Calculated properties

* trigonal Pt2RhMg6 in P-3m1, No. 164: DFT-r2SCAN real part of the dielectric function at 633 nm -7.4, dielectric loss factor ε″ at 633 nm wavelength 13
* monoclinic Sr2SiO4 in P21/m, No. 11: DFT-r2SCAN single-crystal elastic constant C46 -9.6 GPa
* KBrF4 in I4/mcm: DFT-HSE06 clamped-ion dielectric permittivity ε(∞) 2.23, refr. index 1.49, linear birefringence 0.094, reflectance in the transparent region below the gap 0.039, high-frequency polarizability α_∞ 7.29 Å³ per formula unit
* tetragonal SrN2 in I4/mmm, No. 139: DFT-r2SCAN volume scaling exponent of the magnetic moment 0.43, bulk modulus −V(∂P/∂V) 71.8 GPa [experiment: bulk modulus = 78 GPa (298 K, synchrotron powder XRD in a diamond-anvil cell)]
* rhombohedral U3Tl2NaSe8 in R3m, No. 160: r2SCAN+rVV10 number of 6s electrons per thallium atom in filled states 1.9, occupied Tl 6s band center relative to the Fermi level -4.45 eV, number of 6p electrons per thallium atom in filled states 1.0, number of 6d electrons per uranium atom in filled states 2.4, number of 5f electrons per uranium atom in filled states 2.8, occupied U 5f band center relative to the Fermi level -0.92 eV
* hexagonal CoTiSi in P-62m, No. 189: DFT-r2SCAN formation energy per atom -0.65 eV atom⁻¹
* tetragonal CdK2CsH5 in I4/mcm, No. 140: DFT-r2SCAN formation energy per atom -0.25 eV atom⁻¹
* Sr2Pd2GaAl in Ibam: DFT-r2SCAN imaginary part of the interband dielectric function at 3 eV 5.8, imaginary part of the interband dielectric function at 5 eV 2.9